First-principles data

| compound | space group | system | functional | remark | result | experiment |
|---|---|---|---|---|---|---|
| C4H12Br4CuN2 | C2/c | - | r2SCAN+D3(BJ) | - | largest single-site spin moment (m_max) 0.498 μ_B | - |
| Sn2Ni2BaO7 | I4/mmm | - | r2SCAN+rVV10 | not the ground state | largest single-site spin moment (m_max) 1.694 μ_B | - |
| Fe2Sr2OSe2F2 | I4/mmm | at a pressure of 4 GPa | DFT-PBEsol | - | largest single-site spin moment (m_max) 2.856 μ_B | - |
| CdI2-type vanadium diiodide | - | +3% uniaxial deformation along [1-100] | DFT (LDA) | - | largest single-site spin moment (m_max) 2.488 μ_B; E(ε) − E(0) 4.675 meV/atom; tension-positive uniaxial stress 1.731 GPa | - |
| FeFr3F6 | Fm-3m | (110) slab, t_film = 13.5 Å | DFT (r2SCAN) | - | largest single-site spin moment (m_max) 4.171 μ_B | - |
| nickel orthosilicate spinel | - | -1% uniaxial deformation along [111] | hybrid DFT (HSE06) | - | largest single-site spin moment (m_max) 1.713 μ_B; E(ε) − E(0) 0.868 meV/atom; tension-positive uniaxial stress -2.819 GPa | unstrained Ni2SiO4 (Pnma): ordered moment = 2.03 μB (for Ni, 2 K, neutron powder diffraction) |
| BiFeO4 | I41md | - | DFT (r2SCAN) | doubtful: a missing or small moment may come from starting with too little spin, or none | largest single-site spin moment (m_max) 3.003 μ_B | - |
| HfTaTi2O8 | C2/m | - | hybrid DFT (HSE06) | - | largest single-site spin moment (m_max) 0.460 μ_B | - |
| CuMgF4 | P21/c | - | r2SCAN+SOC | - | largest single-site spin moment (m_max) 0.785 μ_B; maximum on-site orbital magnetic moment (absolute value) 0.047 μ_B | - |
| La6IrO12 | R-3 | - | AM05+U+SOC | - | largest single-site spin moment (m_max) 1.254 μ_B; maximum on-site orbital magnetic moment (absolute value) 0.127 μ_B | - |
| WV2S2Se4 | P3m1 | - | r2SCAN+D3(BJ) | - | largest single-site spin moment (m_max) 1.088 μ_B | - |
| 1T-vanadium disulfide | - | -1.2% uniaxial deformation along [11-20] | HSE06+D3(BJ) | - | largest single-site spin moment (m_max) 1.133 μ_B; E(ε) − E(0) 1.228 meV/atom; tension-positive uniaxial stress -2.040 GPa | - |
| VTe2 | P-6m2 | - | hybrid DFT (HSE06) | - | largest single-site spin moment (m_max) 1.461 μ_B | - |
| AlCuFe | P4/nmm | ++−− spin pattern | WC | - | largest single-site spin moment (m_max) 1.664 μ_B | - |
| C16Co2F24Se8 | P-1 | lattice fixed to that of C16Co2F24S8 | DFT (r2SCAN) | - | largest single-site spin moment (m_max) 0.976 μ_B | - |
| Y2CoMnO6 | R-3 | - | HSEsol | - | largest single-site spin moment (m_max) 3.259 μ_B | - |
| TaNb2Cr2N5 | Imm2 | at 5 GPa | HISS | - | largest single-site spin moment (m_max) 2.604 μ_B | - |
| wolframite-type MgWO4 | P2/c | Mo substituting for Mg, 1 in 4 | optPBE-vdW | doubtful: differences from other cells or methods may come from unequal k-meshes, smearings or other settings | largest single-site spin moment (m_max) 2.308 μ_B | - |
| LiTiTe2 | P-3m1 | - | hybrid DFT (HSE06) | - | largest single-site spin moment (m_max) 0.976 μ_B | - |
| Pt2CoSc3 | P4/mmm | at a pressure of 8 GPa | DFT (LDA) | doubtful | largest single-site spin moment (m_max) 0.000 μ_B | - |
| cubic magnesium germanide | - | Mg-site As, 1-in-32 replacement | hybrid DFT (HSE06) | - | largest single-site spin moment (m_max) 0.030 μ_B | - |
| Cr2CaS4 | P2/m | 120° spin spiral | DFT-PBEsol | - | largest single-site spin moment (m_max) 2.869 μ_B; ΔE relative to the FM-initialised state -2.207 meV per Cr atom | - |
| NiCo2B | I-4 | (110) slab, t_film = 11.8 Å | DFT-PBEsol | - | largest single-site spin moment (m_max) 1.463 μ_B | - |
| CsVMo2O8 | P-3m1 | (10-10) surface, 4.9 Å film | PBEsol+SOC | - | largest single-site spin moment (m_max) 0.700 μ_B; maximum on-site orbital magnetic moment (absolute value) 0.003 μ_B | - |
| Zn2CuP2O8 | P-1 | ε_biax = -1.2% in the (100) plane | DFT (r2SCAN) | - | largest single-site spin moment (m_max) 0.681 μ_B; E(ε) − E(0) 1.854 meV/atom; mean in-plane normal stress in the tension-positive convention -1.929 GPa | - |
| CuMoFr2I6 | Fm-3m | at a pressure of 0.5 GPa | BEEF-vdW | not the ground state | largest single-site spin moment (m_max) 2.538 μ_B | - |
| La4N2O | - | film with its surfaces parallel to the (11-20) planes, film thickness ~9 Å, plane indexed on the ordered lattice, Gd replacing the outermost La atoms | HSEsol | - | largest single-site spin moment (m_max) 6.997 μ_B | - |